Crystal  Symmetry  System  Functional  Remark  Result  measured
triclinic Ni2Rh7Ru2  No. 2  -  r2SCAN meta-GGA  -  number of electrons in occupied 3d states per Ni atom 8.7; occupied Ni 3d band center relative to the Fermi level -2.03 eV; number of electrons in occupied 4d states per Ru atom 7.1; occupied Ru 4d band center relative to the Fermi level -3.23 eV; number of electrons in occupied 4d states per Rh atom 8.2; occupied Rh 4d band center relative to the Fermi level -3.18 eV  -
MnTa2Se2S4  Cc  -  r2SCAN+rVV10  -  Mn 3d partial density of states at the Fermi level per eV per Mn atom 0.42; Ta 5d partial density of states at the Fermi level per eV per Ta atom 1.39; Se 4p partial density of states at the Fermi level per eV per Se atom 0.27; S 3p partial density of states at the Fermi level per eV per S atom 0.17  -
orthorhombic As2CaMgSr  No. 36  -  r2SCAN and r2SCAN+rVV10  -  static dielectric constant ε_0 15.2  -
monoclinic Ta2Te3  No. 12  nanosheet, number of layers: 1  r2SCAN+D3(BJ)  -  cleavage energy 0.44 J/m2  -
rhombohedral Ge2N4Zr  No. 166  -  HSE06+D3  -  formation energy from the elements -0.62 eV per atom  -
orthorhombic Ni3S2Se2V  No. 35  -  r2SCAN meta-GGA  -  44 component of the elastic stiffness tensor in Voigt notation 15.6 GPa; 55 component of the elastic stiffness tensor in Voigt notation 19.4 GPa; 66 component of the elastic stiffness tensor in Voigt notation 36.6 GPa  -
trigonal H2STeY2  No. 164  -  SevenNet-l3i5 (machine-learned potential)  without LO-TO splitting  top zone-centre optical mode 1281 1/cm  -
tetragonal CuMg4Sc5  No. 123  -  r2SCAN meta-GGA  -  Curie-Weiss temperature θ_CW 59 K  -
tetragonal BiOSe  No. 139  -  PBEsol+D3  -  formation energy from the elements -0.89 eV per atom  -
orthorhombic Al3Pt4Sc2  No. 64  -  r2SCAN meta-GGA  -  formation energy from the elements -1.21 eV per atom  -
CaMnI4  C2/m  -  r2SCAN+U+rVV10  -  b-axis electron effective mass 0.55 m0; m_e* (3° from [001]) 2.8 m0; effective mass of electrons at an angle of 3° to the normal of the (100) plane 26 m0  -
cubic KCl(110)/tetragonal AgInSe2(101)  -  -  r2SCAN+rVV10  -  work of interfacial separation 0.294 J/m2; closest atomic contact across the interface 2.55 angstrom; potential step due to the interface dipole -0.924 eV  -
orthorhombic CCrN2V2  No. 69  -  DFT (PBEsol)  -  density of states within about 0.4 eV of the Fermi energy 0.743 states/eV per atom; maximum atom-resolved spin moment 1.187 Bohr magnetons  -
YCrWO6  P-31c  -  r2SCAN+U  -  minimum tungsten–oxygen bond distance d_min 1.92 angstrom; minimum chromium–oxygen bond distance d_min 1.98 angstrom; minimum yttrium–oxygen bond distance d_min 2.29 angstrom  -
tetragonal Ba2O6SrW  No. 87  -  r2SCAN meta-GGA  -  electron effective mass m_n* (density of states) 1.6 m0; effective density of states in the conduction band at 300 K 4.9e+19 per cm³; E_CB2 − E_CB1 0.84 eV; effective mass of holes 5.2 m0; hole DOS mass m_dh 14 m0; effective density of states in the valence band at 300 K 1.3e+21 per cm³  -
triclinic Al2SeTe3Zn  No. 1  hole transport  r2SCAN with spin–orbit coupling  -  maximum power factor divided by relaxation time at 300 K with a Seebeck coefficient magnitude of at least 100 μV/K 8.0 ×10¹⁰ W/(m K² s)  -
orthorhombic AsInSe  No. 62  point defect V(As), at the chemical potential limit most favorable to the defect  r2SCAN+rVV10 with HSE06 band edges  -  defect formation enthalpy with the Fermi energy at midgap 0.87 eV  -
trigonal CGeHf3N  No. 164  -  r2SCAN meta-GGA  -  plasma frequency 4.08 eV; square root of the mean-square Fermi velocity 5.80 ×10⁵ m/s; ρ_0λ product 18.9 ×10⁻¹⁶ Ω m²; lowest plasma frequency ω_p 3.68 eV; maximum plasma frequency 4.26 eV; resistivity × MFP along the best axis 17.6 ×10⁻¹⁶ Ω m²  -
monoclinic AuTe4V  No. 14  -  r2SCAN+rVV10  -  ρλ along the worst axis 112 ×10⁻¹⁶ Ω m²; degree of transport spin polarisation -27 %  -
Nb13Co11Ge12  Pm  neutral Nb vacancy  r2SCAN meta-GGA  -  net magnetic moment of the vacancy supercell relative to the pristine supercell 0.05 Bohr magnetons  -
hexagonal GaSe  No. 187  -  r2SCAN+rVV10 shifted to the HSE06 gap  -  long-wavelength limit of the optical refractive index n_∞ 2.68; high-frequency dielectric constant 7.16; n at 589 nm 2.90; Δn(λ → ∞) 0.051; Δn at 589 nm 0.030; direct-transition absorption onset at α = 1 × 10⁴ cm⁻¹ 2.10 eV  refractive index = 2.506 (at 1000 nm, along c, Mueller-matrix imaging ellipsometry), electronic permittivity = 7.45 (in the basal plane, infrared channel spectra), size of the birefringence = 0.34 (hexagonal, P-6m2, approximate)
orthorhombic KPSr  No. 62  -  r2SCAN+rVV10  -  average partial charge on potassium by Bader partitioning 0.71 e; average partial charge on strontium by Bader partitioning 1.39 e; average partial charge on phosphorus by Bader partitioning -2.11 e  -
Cu7Ag  Pmmm  -  r2SCAN meta-GGA  -  median phonon energy weighted by contribution to the resistivity at 77 K 16 meV  -
tetragonal AuIr2Ta2  No. 127  point defect Ti(Ta), 12.5% Ti-doped  optB88-vdW  -  density of states within about 0.4 eV of the Fermi energy 0.610 states/eV per atom  -